Simulation summary

a hybrid's calculation of manganese's light (HSE06 ΔSCF on r²SCAN+U's structure, scaled to measurement) run on Mg10Hg2B18O39 (Cm) finished: Mn²⁺ photoluminescence (PL) energy = 2.33 eV